{"compound": "tetragonal AlBAs2", "space_group": "#115", "system": "+1% uniaxial strain along [100], other dimensions held", "method": "GGA-PBEsol", "energy relative to the unstrained cell [meV/atom]": 0.994, "uniaxial stress, positive in tension [GPa]": 1.802}
{"compound": "orthorhombic KTiF4", "space_group": "#63", "method": "r2SCAN+rVV10", "volume [Å³ per atom]": 15.4}
{"compound": "trigonal ScGaAlN3", "space_group": "#156", "method": "LDA (VWN)", "electron effective mass [electron masses]": 0.46}
{"compound": "LiZnP", "space_group": "F-43m", "method": "PET-OMat-S (machine-learned potential)", "volume [Å³ per atom]": 15.8, "experimental value": "volume = 16.08 Å³/atom (diffraction)"}
{"compound": "rhombohedral Ni6Al7", "space_group": "#166", "method": "r²SCAN", "volume [Å³ per atom]": 12.4}
{"compound": "trigonal Pd5NiTe6", "space_group": "#164", "method": "PET-OMat-S (machine-learned potential)", "lowest optical phonon at the zone centre (negative if imaginary) [cm⁻¹]": 29.08}
{"compound": "SiGe", "space_group": "Pmma", "method": "Tersoff (force field)", "volume [Å³ per atom]": 21.3}
{"compound": "pyrochlore samarium dititanate(111) surface", "method": "r²SCAN", "remark": "may be polar", "surface energy [J/m²]": 1.37}
{"compound": "Zr3C2", "space_group": "C2/c", "method": "r²SCAN", "magnetic moment [μB per atom]": 0.00}
{"compound": "tetragonal LaGaN2", "space_group": "#122", "method": "r²SCAN", "density [g/cm³]": 6.77, "energy above competing phases [meV/atom]": 146, "cohesive energy [eV/atom]": 5.05}
{"compound": "orthorhombic ordered As0.5Sb1.5Ga0.5Al0.5", "space_group": "#44", "method": "PW91", "density of states within about 0.2 eV of the Fermi level [states/eV per atom]": 0.286}
{"compound": "orthorhombic FeBi2", "space_group": "#58", "method": "r²SCAN", "largest atomic moment [μB]": 2.53, "magnetisation [T]": 0.33, "size of the spin polarisation at Fermi level [%]": 6, "lead of parallel spins over the best other order [meV per magnetic atom]": 10}